Computed values

r2SCAN, with independent particles gives cubic triiron silicide (Fe₃Si) (#223) an extinction coefficient k of the film at 193 nm of 1.78, a film n at 193 nm of 1.96 and a film thickness required to reach an optical density of 3 at 193 nm of 60 nm. PET-OMat-S (machine-learned potential) gives NiPt2Zn (P4/mmm) an elastic stiffness constant C44 of 88.60 GPa, a maximum zone-centre vibrational frequency of the computational cell of 221.4 cm⁻¹, a ν (Hill average) of 0.349, a speed of sound (longitudinal, polycrystalline) of 4.281 km s⁻¹, a transverse sound velocity vt of the polycrystalline aggregate of 2.064 km s⁻¹ and a Debye temperature from elastic constants of 287.1 K. DFT (PBEsol) predicts that tetragonal LaRu₂GeSi (#107) (+2.25% biaxial strain in the (001) plane, other dimensions held) has a calculated band gap of 0.00 eV. DFT (r2SCAN) predicts that triclinic CaYbC₂Br (#2) has a hyperbolic bandwidth of 0.55 eV and a mean imaginary dielectric constant ε₂ due to interband transitions at wavelengths of 800 to 2500 nm of 8.9. DFT (r2SCAN) gives tetragonal Ba₂IrPd₃Sb₄ (#115) a main component Vzz of the EFG tensor at Ba of -1.15 ×10²¹ V/m², a (Vxx − Vyy)/Vzz at the Ba site of 0.82, a magnitude of CQ(Ba) of 6.54 MHz and a position of the highest-frequency peak in the barium NQR spectrum of 3.62 MHz. r2SCAN with HSE06 band edges gives N on O's site in Zr(PO4)F (C2/c) (site 8f at 0.16 0.01 0.41, in the growth that favours it most) a formation energy E_f of the defect with charge +1 for a Fermi level at the top of the valence band of 0.80 eV, a formation energy E_f of the defect with charge 0 for a Fermi level at the top of the valence band of 2.66 eV and a formation energy E_f of the defect with charge -1 for a Fermi level at the top of the valence band of 5.45 eV. DFT (r2SCAN) gives rhombohedral BaMg₂Au₄Al (#166) a plasma frequency of 4.66 eV, a vF,rms of 7.05 ×10⁵ m/s, an interconnect figure of merit ρλ of 17.7 ×10⁻¹⁶ Ω m², a lowest free-carrier plasma energy of 3.01 eV, a highest plasma frequency ωp in any direction of 5.30 eV and a product of resistivity and electron mean free path along the most favourable axis of 14.3 ×10⁻¹⁶ Ω m². MACE-MPA-0 (machine-learned potential) gives MnNiCu2 (I4/mmm) a K0 of 149 GPa. DFT (r2SCAN) predicts that trigonal La₂Ag₂SnSi (#156) has an imaginary part of the interband dielectric function at 3 eV of 11 and an imaginary part of the interband dielectric function at 5 eV of 9.1. DFT (r2SCAN) predicts that Sr2TiO4 (P21/c) (remark: without LO-TO splitting) has a highest-frequency Γ mode without LO–TO splitting of 801 cm⁻¹. When Sr2TiO4 (I4/mmm) is measured, the highest zone-centre phonon is 578 cm⁻¹ (powder, Raman). DFT (r2SCAN) gives the (100) surface plane of monoclinic BaNi₃P₂ (#12) (19.8 Å film) a mean density of states in a window of roughly ±0.2 eV centred on EF of 0.696 states/eV per atom. PET-OMAD-S+D3(BJ) (machine-learned potential) gives SbF3 (Ama2) a lowest q = 0 optical phonon frequency ν_opt (minus sign if imaginary) of 61.89 cm⁻¹. PET-OMat-S (machine-learned potential) predicts that trigonal In₄N₃As (#156) (-2.4% uniaxial strain along [0001]) has a strain-induced change in total energy of 3.994 meV atom⁻¹ and a uniaxial stress (tension positive) of -2.838 GPa. r2SCAN with spin–orbit coupling predicts that Li6GeO4Br2 (F-43m) has a valence-band ΔSO of 0.32 eV, a VB spin splitting of 0.00 meV and a spin splitting of the conduction band of 0.00 meV. DFT (r2SCAN) predicts that orthorhombic BaAg₅Al₂ (#71) has a maximum ρλ over the transport axes of 25.2 ×10⁻¹⁶ Ω m². DFT (r2SCAN) gives monoclinic Ti₆PdAl₃ (#11) a largest sphere-integrated spin magnetic moment of 0.67 Bohr magnetons. rev-vdW-DF2 predicts that TiSn2Te6 (R-3) (R-3 order with 67% unlike pairs) has a mean density of states in a window of roughly ±0.4 eV centred on EF of 0.724 states/eV per atom. DFT (r2SCAN) predicts that IrGa on CdZnTe2(001) has an interfacial energy γ of 0.85 J/m2. MEAM (force field) predicts that rhombohedral Pt₄Cu₃ (#146) (-1.5% uniaxial strain along [1-100], other dimensions held) has a strain-induced change in total energy of 2.903 meV atom⁻¹ and a uniaxial stress (tension positive) of -4.581 GPa. PBEsol+D3 predicts that monoclinic K₄H₂ClBr (#10) (+3% biaxial strain in the (001) plane) has a lowest q = 0 optical phonon frequency ν_opt (minus sign if imaginary) of 46.30 cm⁻¹. LAK gives Lu2Si2O7 (C2/m) a calculated minimum direct energy gap of 5.243 eV. Experimentally, it has an optical gap of 7.15 eV (10 K, exciton peak in synchrotron VUV luminescence excitation). PBEsol+SOC predicts that cubic HfGaIr₂ (#225) has a mean density of states in a window of roughly ±0.2 eV centred on EF of 0.904 states/eV per atom. r2SCAN+rVV10 gives TaNi2TeSe2 (P21/m) an average Bader volume of Ni of 12.1 Å3, an average Bader volume of Ta of 13.6 Å3, an average Bader volume of Te of 30.4 Å3 and an average Bader volume of Se of 29.0 Å3. r2SCAN+rVV10 with HSE06 band edges predicts that an O vacancy in monoclinic C₁₂H₁₆CaK₂N₁₂O₁₆ (#12) (site 4h at 0 0.39 0.5, in equilibrium with the phases into which the crystal would decompose) (remark: further charges may be stable) has a defect formation energy with EF halfway between the VBM and CBM of 2.03 eV. DFT (PBEsol) predicts that AuInGeSe2S2 (P-4) (2 + 2 superlattice) has a calculated density of 6.095 g cm⁻³, a mean distance to the closest neighbouring atom of 2.365 Å, a unit cell dimension a of 5.522 Å, a lattice parameter c of 10.84 Å, a mean interatomic distance between selenium and its 3 nearest neighbouring atoms of 2.536 Å and a mean interatomic distance between sulfur and its 3 nearest neighbouring atoms of 2.404 Å. r2SCAN+U predicts that Ni2ZrSnO6 (R3) (at 600 K) has a phonon frequency at which cumulative κ_lat reaches 50% of the total of 69 cm⁻¹ and a phonon frequency at which cumulative κ_lat reaches 90% of the total of 183 cm⁻¹. DFT (r2SCAN) gives δ′-LiAl3 (Pm-3m) a calculated density of 2.28 g cm⁻³, an E_compound − E_competing phases of 12 meV atom⁻¹, a cohesive energy Ec of 3.17 eV/atom and a DOS at the Fermi level of 0.30 per eV per atom. DFT (r2SCAN) gives monoclinic Zr₂Co₂Si (#15) an imaginary part of the interband dielectric function at 0.5 eV of 78, an imaginary part of the interband dielectric function at 0.75 eV of 55, an imaginary part of the interband dielectric function at 1 eV of 41, an imaginary part of the interband dielectric function at 1.25 eV of 34, an imaginary part of the interband dielectric function at 1.5 eV of 30 and an imaginary part of the interband dielectric function at 2 eV of 24. r2SCAN+rVV10 gives rhombohedral FrCmTe₂ (#166) an occupied Te 5p band center relative to the valence band maximum of -1.49 eV. r2SCAN+rVV10 predicts that cubic Cs₂NpBr₆ (#225) has an average on-site IFC (Cs) of 18 N/m, an average on-site IFC (Np) of 237 N/m and an average on-site IFC (Br) of 56 N/m. DFT (r2SCAN) gives monoclinic Cu₂TiS₃ (#12) (remark: without LO-TO splitting) a highest-frequency Γ mode without LO–TO splitting of 388 cm⁻¹. DFT (r2SCAN) gives monoclinic Zn₂Ge₂As₃P (#5) a hull distance of 3 meV atom⁻¹, a cohesive energy Ec of 3.08 eV/atom and a calculated density of 5.06 g cm⁻³.